RbNdP<sub>4</sub>O<sub>12</sub> (C2/c) / DFT-r2SCAN / volume: 14 Å3/atom; vs experimental value: volume 13.67 Å³/atom (diffraction)
CsGdO2 (P63/mmc) / r2SCAN+rVV10 / volume: 19 Å3/atom